Computed values

HSE06 run on SnZn5Se2Te4 [P3m1] finished: effective mass of electrons = 0.72 m_e
r2SCAN with HSE06 band edges run on stannite-type Cu2MgSnS4, point defect Sb(Sn) finished: spectral width of the emission at room temperature (h⁺ capture, initial q = 0) = 0.23 eV
GLLB-SC run on IrTe6Br3 [R-3c], +1.5% strain applied along the [0001] axis finished: effective mass of electrons = 0.39 m_e
r2SCAN+rVV10 run on Tl3Bi2PuSe6 [C2/m] finished: total magnetic moment per atom = 0.00 μB per atom
r2SCAN run on ZrCuSi [I4/mmm] finished: L* = 75, CIE a* = -1, yellowness (b*) = 1, chroma in the CIE L*a*b* colour space = 2
HSE06 run on MgCd2ZnO4 [Imma], point defect N(O), Wyckoff position 8i (0.23, 0.25, 0.49) finished: (1+/0) charge transition level above the VBM = 0.57 eV, (1+/0) charge transition level below the CBM = 1.35 eV, (0/1-) charge transition level above the VBM = 1.02 eV, (0/1-) charge transition level below the CBM = 0.90 eV
r2SCAN run on Ta8CuAuGa2 [P422], (1+1) SL finished: mass per unit volume = 15.08 g/cm3, mean distance to the closest neighbouring atom = 2.613 Å, cell length a = 6.320 Å, unit-cell edge length c = 5.093 Å, mean interatomic distance between copper and its 10 nearest neighbouring atoms = 2.626 Å, mean interatomic distance between gold and its 10 nearest neighbouring atoms = 2.727 Å
r2SCAN+rVV10 run on Cs3AuSe2 [R-3c] finished: G = 4.3 GPa, modulus of elasticity in tension = 12.0 GPa, negative ratio of transverse to axial strain = 0.38, mass per unit volume = 4.84 g/cm3, bulk modulus under hydrostatic loading = 16.9 GPa, universal elastic anisotropy index = 0.00
r2SCAN run on BaEuAg2P2 [P-3m1] finished: Ag–P nearest-neighbor distance = 2.56 Å, Eu–Ag nearest-neighbor distance = 3.21 Å, Ba–P nearest-neighbor distance = 3.43 Å
r2SCAN with HSE06 band edges run on K2SrP4O12 [I-4], point defect Ba(K), under the most favorable growth conditions for the defect finished: formation energy (EF = Eg/2) = 0.31 eV
PBEsol run on Ti3Ni4Bi4 [I-42m] finished: volume per atom = 19.2 Å3/atom
r2SCAN+rVV10 run on RbNbOCl4 [C2] finished: Nb–O nearest-neighbor distance = 1.75 Å, Nb–Cl nearest-neighbor distance = 2.38 Å, Rb–Cl nearest-neighbor distance = 3.26 Å
r2SCAN+rVV10 run on K2MnTe2 [Ibam] finished: volume per atom = 35.5 Å3/atom [experiment: volume 36.25 Å³/atom (diffraction)]
r2SCAN run on MgTa4Pt5 [P4/mmm] finished: ΔHf = -0.73 eV per atom
r2SCAN run on Mg2AgAu4Al [R-3m] finished: calculated bandgap = 0.00 eV
r2SCAN+U run on CeAmCl6 [P-6] finished: volume per atom = 25.9 Å3/atom
HSE06 run on Au6Ag2Ge(010) surface [Cmmm], 14.1 Å thick (remark: doubtful: it includes the strain energy of another functional's geometry) finished: E_surf = 0.91 J/m²
Boltzmann equation in the hybrid HSE06 run on VFeCoBe [F-43m], temperature: 300 finished: κl,avg (HSE06, T = 300 K) = 83.2 W m-1 K-1, LTC in the most thermally resistive direction at room temperature from the phonon Boltzmann equation at the HSE06 level = 83.17 W m-1 K-1, κL,max/κL,min at room temperature (HSE06, BTE) = 1.00, HSE06 mean relative line width of the phonon modes at room temperature from the Peierls-Boltzmann equation = 0.20 %, ratio of coherences' conductivity κC to total lattice thermal conductivity at room temperature (Boltzmann equation, HSE06) = 0.00 %
r2SCAN+rVV10 run on CsLaHgTe3 [Cmcm] finished: EFG tensor eigenvalue Vzz for Cs = 1.48 ×10²¹ V/m², EFG asymmetry parameter η at the Cs site = 0.51, Cs quadrupolar coupling magnitude = 0.123 MHz, highest Cs NQR frequency = 0.026 MHz, EFG tensor eigenvalue Vzz for La = 4.29 ×10²¹ V/m²
r2SCAN run on Ca3Cu2Zn2Sb4 [P-3m1] finished: total magnetic moment per atom = 0.00 μB per atom
PBE0 run on cubic Y2O3 [Ia-3], N(O)-V(O) complex finished: (4+/2+) charge transition level above the VBM = 1.82 eV, (2+/1+) charge transition level above the VBM = 2.07 eV, (1+/0) charge transition level above the VBM = 3.90 eV, (0/1-) charge transition level above the VBM = 4.93 eV, (1-/2-) charge transition level above the VBM = 6.01 eV
HSE06 run on Ti3Pd2Cu2As4 [Pm] finished: maximum absolute local magnetic moment on Ti (atomic-sphere integration) = 0.68 μB
r2SCAN+rVV10 run on FrVP2S7 [C2] finished: P–S nearest-neighbor distance = 2.01 Å, V–S nearest-neighbor distance = 2.42 Å, Fr–S nearest-neighbor distance = 3.58 Å
r2SCAN run on La2PdPt [R-3m] finished: volume-normalised absorption cross-section of a small spherical particle in water over 400–700 nm = 21 μm²/μm³, volume-normalised absorption cross-section of a small spherical particle in water over 700–1350 nm = 3.8 μm²/μm³
r2SCAN+rVV10 run on HgBeS2 [Cm] finished: mh* (harmonic average over directions) = 0.433 m_e
r2SCAN+rVV10 run on SrLa2Bi9 [P4/mmm] finished: EFG tensor eigenvalue Vzz for Sr = 0.96 ×10²¹ V/m², EFG asymmetry parameter η at the Sr site = 0.00, Sr quadrupolar coupling magnitude = 7.11 MHz, highest Sr NQR frequency = 1.19 MHz
r2SCAN with HSE06 band edges run on KNaLaNbO5 [P4/nmm], point defect V(Na), under the most favorable growth conditions for the defect finished: formation energy in the 0 charge state with the Fermi level at the valence band maximum = 1.82 eV, formation energy in the -1 charge state with the Fermi level at the valence band maximum = 3.11 eV
r2SCAN run on VCo5Ga2 [I4/mmm] finished: L* = 80, CIE a* = 0.00, yellowness (b*) = -5, chroma in the CIE L*a*b* colour space = 5
r2SCAN+rVV10 run on GdBr2F [P63/mmc] finished: volume per atom = 24.3 Å3/atom
r2SCAN+rVV10 run on C7H12O4 [C2] finished: energy above the ground-state hull = 162 meV per atom, energy of cohesion = 4.51 eV per atom, mass per unit volume = 1.41 g/cm3
r2SCAN run on Na2CuAlP2 [Ibam] finished: EFG tensor eigenvalue Vzz for P = 0.62 ×10²¹ V/m², EFG asymmetry parameter η at the P site = 0.98
r2SCAN run on C15 ZrW2 finished: phonon cutoff frequency = 257 1/cm, mean vibrational frequency = 160 1/cm, Debye temperature θD from the average phonon frequency = 307 K, widest gap in the phonon density of states = 0 1/cm, vibrational energy at 0 K = 29.7 meV per atom, specific isochoric heat capacity cv at T = 298 K = 0.155 J/(g K)